Computed values

According to HSE06, barium iron fluoride (Ba₅Fe₃F₁₉) (#87) has a sizes of the largest moments within atomic spheres (Fe) of 4.10 μB. According to r²SCAN+rVV10, strontium yttrium telluride (SrY₃Te₄) (#160) has a calculated band gap of 0.00 eV. According to r²SCAN+rVV10, C₁₂H₁₀N₁₀Zn (#2) has a hole mass (at 25° from [110]) of 11 m_e, a hole mass (at 8° from [1−10]) of 18 m_e and a hole mass (at 16° from c) of 38 m_e. According to OFR2, W₂NbMo₅ intermetallic (#12) has a density of states within about 0.2 eV of the Fermi level of 0.528 states/eV per atom. At the r²SCAN+rVV10 level, a disordered solid solution of Cd₀.₆₂₅Mg₀.₃₇₅GeAs₂ (#122) shows a mean nearest neighbour distances (Cd–As) of 2.64 Å and a mean nearest neighbour distances (Mg–As) of 2.60 Å. At the r²SCAN+rVV10 level, LiYbBi intermetallic (#62) shows a band centre from the Fermi level (filled shells, Bi 6p) of -2.96 eV. According to PBEsol, CuCNS (P63mc) (-2.4% uniaxial strain along [1-100], other dimensions held) has a static dielectric constant of 5.7. At the r²SCAN+rVV10 level, the fergusonite PrNbO₄ (221̄)/monoclinic MgGeO₃ (111̄) interface shows a work of separation of 1.39 J/m², a shortest distance across of 1.93 Å and an interface dipole of 0.90 eV. According to r2SCAN, yttrium molybdenum oxide (Y₂Mo₄O₁₅) (#14) has a mean on site force constant (Y) of 208 N/m, a mean on site force constant (Mo) of 950 N/m and a mean on site force constant (O) of 264 N/m. According to G0W0+BSE, ordered Hf₀.₂₅Zr₀.₅Ti₀.₂₅O₂ (#111) (+0.5% isotropic strain within the (100) plane) has a binding energy of the lowest direct exciton of 0.624 eV, an energy of the lowest bright exciton of 4.791 eV and a refractive index at 589 nm with excitons of 2.313. According to r2SCAN, vanadium gallium carbide (V₃GaC) (#63) has an interband ε2 (0.5 eV) of 64, an interband ε2 (0.75 eV) of 50, an interband ε2 (1 eV) of 39, an interband ε2 (1.25 eV) of 35, an interband ε2 (1.5 eV) of 29 and an interband ε2 (2 eV) of 21. At the r²SCAN+rVV10 level, R-3m KLuS2(0001) on Imma Ca3GeO(110) shows a work of separation of 0.765 J/m², a shortest distance across of 2.81 Å and an interface dipole of -3.89 eV. According to r2SCAN, the (101̄1) face of Ti₃Ni₄ intermetallic (#148) (top layer Ti, then Ni) has a mean surface energy of 2.36 J/m² and a mean tensile surface stress averaged over directions of 1.8 N/m. According to HSE06 + spin-orbit coupling, hole carriers in rubidium arsenide (Rb₃As) (#194) has a Seebeck coefficient at 300 K (doping 1e+18 per cm³) of 704 μV/K, a Seebeck coefficient at 300 K (doping 1e+19 per cm³) of 510 μV/K, a Seebeck coefficient at 300 K (doping 1e+20 per cm³) of 314 μV/K and a Seebeck coefficient at 300 K (doping 1e+21 per cm³) of 134 μV/K. According to HSE06, PtCu₅ intermetallic (#10) has a calculated band gap of 0.00 eV. According to r2SCAN, Ti2Rh5Au (Pbam) has a mean Bader basin volume (Ti) of 9.0 Å³, a mean Bader basin volume (Rh) of 15.7 Å³ and a mean Bader basin volume (Au) of 18.1 Å³. According to PET-OMAD-S (machine-learned potential), LaAuSi (Pmma) has a lowest optical phonon at the zone centre (negative if imaginary) of 51.53 cm⁻¹. At the r²SCAN+D3(BJ) level, InGaS2Se (Cmc21) (-0.75% uniaxial strain along [010]) shows a lowest optical phonon at the zone centre (negative if imaginary) of 40.29 cm⁻¹. At the HSE06 level, a Bi-for-Ir substitution in L10 NbIr (1 out of 16) (remark: doubtful: it includes the strain energy of another functional's geometry) shows a substitution energy of 1.50 eV. According to r²SCAN+U, CoPdTeO₆ (#163) (at a temperature of 600 K) has a lattice thermal conductivity (a) of 7.6 W/(m K), a lattice thermal conductivity (b) of 7.6 W/(m K) and a lattice thermal conductivity (c) of 4.0 W/(m K). At the r2SCAN level, sodium ytterbium tantalum phosphide (Na₅YbTaP₄) (#9) shows a formation energy of -0.79 eV per atom. According to r2SCAN, Y₃Au₄Al₄ intermetallic (#71) has a states at the Fermi level per eV per atom of its element (Y 4d) of 0.81, a states at the Fermi level per eV per atom of its element (Au 5d) of 0.095 and a states at the Fermi level per eV per atom of its element (Al 3p) of 0.42. At the r2SCAN level, YTeO₄F (#12) shows a mean Bader basin volume (Y) of 12.0 Å³, a mean Bader basin volume (Te) of 12.9 Å³, a mean Bader basin volume (O) of 16.9 Å³ and a mean Bader basin volume (F) of 15.9 Å³. According to r²SCAN+rVV10, C14H13Cl2NO4 (P-1) has a formation energy of -0.22 eV per atom. At the r2SCAN level, strontium palladium gallium arsenide (SrPd₂GaAs) (#129) shows an interband ε2 (0.5 eV) of 73, an interband ε2 (0.75 eV) of 36, an interband ε2 (1 eV) of 23, an interband ε2 (1.25 eV) of 19, an interband ε2 (1.5 eV) of 12 and an interband ε2 (2 eV) of 6.4. At the r2SCAN level, tetragonal SrZrO₃ shows a distance to the next valence band of 0.00 eV. According to rev-vdW-DF2, SnPb₂ZnSeTe₃ (#6) has a volume of 33.1 Å³ per atom. At the DD-RSH-CAM level, Ni_Cu in CuAlTeS (#9) shows a transition level above valence band (+1/0) of 1.46 eV and a transition level below conduction band (+1/0) of 1.52 eV. At the r²SCAN+U level, strontium iron oxide (SrFe₂O₄) (#11) shows a formation energy of -2.14 eV per atom. At the r2SCAN level, Ag₃Sn intermetallic (#225) shows a volume of 19.0 Å³ per atom. Experimentally, Ag3Sn (Pmmn) has a volume of 18.49 Å³/atom (diffraction). At the r²SCAN+rVV10 shifted to the HSE06 gap level, KAlPo₂ (#140) shows a calculated onset above band gap of 0.61 eV, an onset of direct absorption at 10 per μm of 2.84 eV, a direct absorption at 589 nm of 0.00 per μm and an efficiency of an ideal solar cell 0.5 μm thick by direct absorption of 9.2 %. According to r2SCAN, dysprosium ruthenium telluride (Dy₅Ru₂Te₂) (#64) has a density of 9.09 g/cm³, an energy above competing phases of 18 meV/atom and a states at Fermi level of 0.40 per eV per atom.